First-principles data

crystal, symmetry, system, experiment, functional, result
Y2GeO4(CO3), P-1, -, -, r²SCAN, electron Fröhlich coupling constant 2.58; e⁻ polaron binding energy 165 meV; polaron-renormalized electron effective mass 1.1 m₀; Frohlich coupling strength for holes 9.03; average LO phonon energy 62 meV
niobium monoxide, Pm-3m, at a pressure of 7.5 GPa, NbO (Pm-3m) at ambient pressure: volume 12.44 Å³/atom (diffraction), GGA-PBEsol, mean atomic volume 11.9 A^3/atom
Y2Ni2Cu, C2/c, -, -, r²SCAN, reflectivity (450 nm) 57 %; reflectivity (550 nm) 56 %; reflectivity (633 nm) 56 %; reflectivity (650 nm) 57 %
La8Rh5Cu, I-4, -, -, r²SCAN, mean atomic volume 26.3 A^3/atom
ZrSiO4, I41/amd, "interstitial Zr, in the growth that favours it most", -, r²SCAN with HSE06 band edges, formation energy in the -2 charge state with the Fermi level at the valence band maximum 20.16 eV
La6GeBi2Te3, C2/m, -, -, r²SCAN+rVV10, electric field gradient (EFG) Vzz at germanium nuclei 1.10 ×10²¹ V/m²; quadrupole asymmetry parameter for germanium 0.07; size of the Ge NMR quadrupolar coupling CQ 5.21 MHz; highest NQR transition frequency for Ge 0.868 MHz; electric field gradient (EFG) Vzz at bismuth nuclei 4.28 ×10²¹ V/m²; quadrupole asymmetry parameter for bismuth 0.18
CuAs2, P21/c, "(100) slab, terminated by Cu over As, from the bulk band edges", -, HSE, CBM depth below vacuum 3.46 eV
Ca3Hg2, P4/mbm, -, -, r²SCAN, rigidity modulus 11.0 GPa; tensile modulus 29.9 GPa; negative ratio of transverse to axial strain 0.36; volumetric mass density 5.74 g/cm^3; K 34.4 GPa; universal anisotropy index A^U 1.6
Ti5NbIr6, Immm, -, -, r²SCAN, Ti 3d partial density of states at the Fermi level per eV per Ti atom 0.54; Nb 4d partial density of states at the Fermi level per eV per Nb atom 0.86; Ir 5d partial density of states at the Fermi level per eV per Ir atom 0.22
xenon difluoride, I4/mmm, under uniaxial strain of -0.75% in the [001] direction, -, HSE06+D3, mean atomic volume 22.9 A^3/atom
La3Ni2Rh6Pt, R-3m, -, -, r²SCAN, 400–700 nm absorption cross section per volume of a sphere in water in the small-particle limit 13 μm²/μm³; 700–1350 nm absorption cross section per volume of a sphere in water in the small-particle limit 3.2 μm²/μm³
antifluorite rubidium oxide, Fm-3m, -, "formation enthalpy -330 kJ/mol, or -1.14 eV/atom (antifluorite, 298 K)", B3LYP, ΔEf -1.00 eV/atom
Cu3V4S8, Cm, -, -, r²SCAN + spin-orbit coupling, spin magnetization 0.32 T
Mg2Zn2STe3, Pm, -, -, r²SCAN, lowest ω_opt(Γ) (< 0 if imaginary) 42.40 cm-1
gadolinium cuprate, Cmce, T/K = 600, -, r²SCAN, 50% quantile of the κL-weighted phonon frequency distribution for a 100 nm grain size 82 cm-1; 90% quantile of the κL-weighted phonon frequency distribution for a 100 nm grain size 438 cm-1
CdBe2S2Se, Imm2, -, -, v2-sregTM, calculated direct band gap 1.929 eV